DFT results

K₃LiBr₄ [Pm3̄m, #221] | r²SCAN | volume: 33.2 Å³ per atom
WRe₂Al [Fm3̄m, #225] | r²SCAN | volume: 14.8 Å³ per atom
In₄PbBi₅ [P3m1, #156] | r²SCAN | volume: 39.0 Å³ per atom
YCdPb [I4/mmm, #139] | GGA-PBEsol | volume: 25.4 Å³ per atom
CdSb₂O₆ [P2₁2₁2, #18] | r²SCAN+rVV10 | volume: 11.7 Å³ per atom
VGaAl₂ [I4/mmm, #139] | r²SCAN | volume: 14.4 Å³ per atom
cubic CsCaBr₃ | r²SCAN | volume: 37.3 Å³ per atom
Sn2Co [I4/mcm] | GGA-PBEsol | volume: 17.7 Å³ per atom [experiment: volume = 18.42 Å³/atom (diffraction)]